With r²SCAN+rVV10, we obtain for monoclinic AgBS2 (space group C2/c) a computed direct gap Eg^dir of 2.00 eV.
With HSE06, we obtain for tetragonal Rb2KMgF6 (space group I4/m) a computed direct gap Eg^dir of 0.38 eV.
Calculations on orthorhombic Cs2VS3 (space group Cmcm) with HSE06 yield a computed direct gap Eg^dir of 2.02 eV.
Calculations on tetragonal tin disulfide (SnS2) (space group I-42d) with HSE06 yield a computed direct gap Eg^dir of 2.79 eV, a computed band-gap energy (incl. SOC) of 2.78 eV and a computed smallest direct gap including spin–orbit coupling (SOC) of 2.78 eV. Measurements on SnS2 (CdI2 type (C6), P-3m1) find a smallest direct gap of 2.88 eV (direct transition, optical absorption). Measurements on SnS2 (P-3m1) find a band gap of 2.29 eV (300 K, piezoreflectance).
Calculations on HgCd2O3 (space group R-3m) with GW (G₀W₀@r²SCAN) yield a computed direct gap Eg^dir of 1.45 eV, a quasiparticle residue at the top of the valence band of 0.72, a Z_CBM of 0.80, a computed band-gap energy (incl. SOC) of 1.32 eV and a computed smallest direct gap including spin–orbit coupling (SOC) of 1.47 eV.
With HSE06, we obtain for monoclinic Sr2NiRhO6 (space group P2_1/c) a computed direct gap Eg^dir of 1.34 eV.
Calculations on orthorhombic phosphenic fluoride (PO2F) (space group P2_12_12_1) with HSE06 yield a computed direct gap Eg^dir of 7.79 eV.
Calculations on monoclinic SrSb2O4 (space group C2/m) with r²SCAN+rVV10 yield a computed direct gap Eg^dir of 3.51 eV.
Calculations on monoclinic Ag4W9S18I4 (space group C2) with r²SCAN+rVV10 yield a computed direct gap Eg^dir of 1.52 eV.
With HSE06, we obtain for ScUS4 (space group C2/m) a computed direct gap Eg^dir of 2.06 eV.
Calculations on K3NaAg2As2 (space group Pm) with HSE06 yield a computed direct gap Eg^dir of 1.84 eV and a computed band-gap energy (incl. SOC) of 1.53 eV.
With HSE06, we obtain for rhombohedral LiNbTeO6 (space group R3) a computed direct gap Eg^dir of 4.26 eV, a computed band-gap energy (incl. SOC) of 3.94 eV and a computed smallest direct gap including spin–orbit coupling (SOC) of 4.26 eV.